{"compound": "Si2GeSn", "space_group": "R3m", "system": "+2.4% uniaxial strain along [1-100], other dimensions held", "method": "PBEsol", "remark": "without LO-TO splitting", "highest zone-center phonon [cm⁻¹]": 373}
{"compound": "AlB2-type ScB2", "space_group": "P6/mmm, no. 191", "method": "CHGNet 0.3.0 (machine-learned potential)", "remark": "without LO-TO splitting", "highest zone-center phonon [cm⁻¹]": 569}
{"compound": "beta′-TiNi2Al", "method": "SevenNet-0 (machine-learned potential)", "remark": "without LO-TO splitting", "highest zone-center phonon [cm⁻¹]": 252}
{"compound": "cubic Mg2Sn", "system": "at 0.5 GPa", "method": "PBEsol", "remark": "without LO-TO splitting", "highest zone-center phonon [cm⁻¹]": 220, "experimental value": "Mg2Sn (antifluorite, Fm-3m) at ambient pressure: highest zone-centre phonon 221 cm⁻¹ (ceramic, 300 K, Raman spectroscopy)"}